Computed values

Within r2SCAN+D3(BJ), hexagonal S2 Zr1 (P63mc, hexagonal) (ε_biax = -4.5% in the (0001) plane, all other strains zero) (remark: without LO-TO splitting) is found to have a highest-frequency Γ mode without LO–TO splitting of 391 cm^-1. In experiments on unstrained S2 Zr1 (1T trigonal (phase I), P-3m1), the highest zone-centre phonon is 332.7 cm⁻¹ (powder, Raman scattering).